La-Ir-Ag compound La2IrAg (space group #160); PBEsol; lowest optical phonon at the zone centre (negative if imaginary) 71.09 cm⁻¹
ScBrI2 (space group #12), 3 GPa; LDA; lowest optical phonon at the zone centre (negative if imaginary) 44.31 cm⁻¹
Hf2PtS6 (space group P-3m1), +2% uniaxial strain along [11-20], other dimensions held; rVV10; lowest optical phonon at the zone centre (negative if imaginary) 20.26 cm⁻¹
Nb-Co-Al compound NbCo2Al5 (space group #139); PET-OMat-S (machine-learned potential); lowest optical phonon at the zone centre (negative if imaginary) 149.8 cm⁻¹
Ag-Cu-In compound AgCuIn (space group #107); PET-MAD-S 1.6 (machine-learned potential); lowest optical phonon at the zone centre (negative if imaginary) 110.1 cm⁻¹
Mo-Cd compound MoCd4 (space group #229), in the unit cell of MoIn4; PBEsol; lowest optical phonon at the zone centre (negative if imaginary) 27.88 cm⁻¹
Au3SF2 (space group #71), +2.4% strain applied along the [100] axis; rVV10; lowest optical phonon at the zone centre (negative if imaginary) -115.1 cm⁻¹
SiC (space group #136); r²SCAN; lowest optical phonon at the zone centre (negative if imaginary) 156.3 cm⁻¹; mean lattice thermal conductivity at 300 K 419.6 W/(m K); lattice thermal conductivity across the c axis at 300 K 354.9 W/(m K); lattice thermal conductivity along the c axis at 300 K 548.9 W/(m K); mean lattice thermal conductivity at 300 K with a single isotope of each element 458.4 W/(m K) [expt.: SiC (4H, P63mc): thermal conductivity 4.9 W/(cm K), or 490 W/(m K) (very high purity, lightly n-type), thermal conductivity 345 W/(m K) (single crystal, along c, 300 K, semi-insulating); SiC (6H, P63mc): thermal conductivity 4.9 W/(cm K) (in the basal plane, 298 K)]
barium gold germanide (BaAuGe3) (space group #107); PBEsol; lowest optical phonon at the zone centre (negative if imaginary) 76.82 cm⁻¹; resistivity from phonons at 300 K (in the basal plane) 12.86 μΩ cm; resistivity from phonons at 300 K (along c) 63.94 μΩ cm; electron-phonon coupling constant λ 0.356; electrons' mean free path at 300 K 11.52 nm
rhombohedral perovskite AlLaO3, (0001) biaxial strain, ε = -3%; SG4; lowest optical phonon at the zone centre (negative if imaginary) -97.21 cm⁻¹; mean electronic relative permittivity 4.842; long-wavelength refractive index (mean over directions) 2.200; birefringence (extraordinary less ordinary index) -0.004 [expt.: unstrained AlLaO3 (R-3c): refractive index 2 (single crystal, at 611 nm); unstrained AlLaO3 (perovskite, R-3c): electronic permittivity 4.51 (single crystal, FTIR reflectivity with factorized TO-LO fit)]
cesium magnesium bromide (CsMgBr3) (space group #194); vdW-DF3-opt1; lowest optical phonon at the zone centre (negative if imaginary) 37.13 cm⁻¹
barium strontium silver selenide (Ba3SrAg4Se6) (space group #8), -1.5% biaxial strain in (100), no Poisson relaxation; PET-OMat-S (machine-learned potential); lowest optical phonon at the zone centre (negative if imaginary) 37.25 cm⁻¹
tungsten molybdenum oxide (WMoO4) (space group #65); PBEsol; lowest optical phonon at the zone centre (negative if imaginary) 136.2 cm⁻¹
Nb2PtAl3 (space group Cmmm), -1% biaxial strain in the (001) plane; r²SCAN; lowest optical phonon at the zone centre (negative if imaginary) 76.78 cm⁻¹
GaIn2AsPSb (space group #8), shear strain of +2.25% between the [100] and [010] directions; r²SCAN; lowest optical phonon at the zone centre (negative if imaginary) 50.10 cm⁻¹
Zn4CdSeTe4 (space group #160), (10-10) biaxial strain, ε = -1.2%; PBEsol; lowest optical phonon at the zone centre (negative if imaginary) 24.24 cm⁻¹
NS (space group #14); PET-OMat-S+D3(BJ) (machine-learned potential) (remark: doubtful: a label or description may not fit the structure that was computed); lowest optical phonon at the zone centre (negative if imaginary) 95.14 cm⁻¹
Al3InP2Sb2 (space group #8), (001) biaxial strain, ε = -2%; HSE06; lowest optical phonon at the zone centre (negative if imaginary) 51.84 cm⁻¹
Ga4HgP4Se (space group #160), +1.5% biaxial strain in (0001), no Poisson relaxation; r²SCAN; lowest optical phonon at the zone centre (negative if imaginary) 25.05 cm⁻¹
Cd5SeTe4 (space group #82); PBEsol; lowest optical phonon at the zone centre (negative if imaginary) 40.54 cm⁻¹
Gd4P3Sb (space group Cmmm); PBEsol; lowest optical phonon at the zone centre (negative if imaginary) 76.55 cm⁻¹
PtCd5 (space group P-6m2); PBEsol; lowest optical phonon at the zone centre (negative if imaginary) 27.05 cm⁻¹; resistivity from phonons at 300 K (in the basal plane) 16.48 μΩ cm; resistivity from phonons at 300 K (along c) 12.79 μΩ cm; electrons' mean free path at 300 K 9.725 nm
Zn2Ga2O5 (space group R3m), +3% biaxial strain in the (10-10) plane, other dimensions held; PBEsol; lowest optical phonon at the zone centre (negative if imaginary) 62.33 cm⁻¹
Nb-Zn-Pt compound NbZnPt2 (space group #123); PET-OMat-S (machine-learned potential); lowest optical phonon at the zone centre (negative if imaginary) 11.77 cm⁻¹
Ba3B2Ti3O12 (space group P-62m), +1.6% biaxial strain in the (0001) plane, other dimensions held; PBEsol; lowest optical phonon at the zone centre (negative if imaginary) -135.6 cm⁻¹; mean electronic relative permittivity 5.031; long-wavelength refractive index (mean over directions) 2.243; birefringence (extraordinary less ordinary index) 0.186
Au3SbSe4 (space group #215); PET-MAD-S 1.6 (machine-learned potential); lowest optical phonon at the zone centre (negative if imaginary) -53.15 cm⁻¹
titanium tantalum nitride (Ti3TaN) (space group #221); r²SCAN; lowest optical phonon at the zone centre (negative if imaginary) 183.1 cm⁻¹
Nb-Co-Cu compound Nb3Co2Cu (space group #164), -2% strain applied along the [11-20] axis; r²SCAN; lowest optical phonon at the zone centre (negative if imaginary) 111.0 cm⁻¹
C14H16Cu2N8S4 (space group #2), 1 GPa; r2SCAN+D3(BJ); lowest optical phonon at the zone centre (negative if imaginary) 64.89 cm⁻¹
Pt2SSe2Te (space group P3m1); r2SCAN+rVV10; lowest optical phonon at the zone centre (negative if imaginary) 31.98 cm⁻¹
SrRuTeO6 (space group P312); vdW-DF2; lowest optical phonon at the zone centre (negative if imaginary) 128.1 cm⁻¹
Ta2W2Ru (space group I4/mmm); HSE06; lowest optical phonon at the zone centre (negative if imaginary) 107.4 cm⁻¹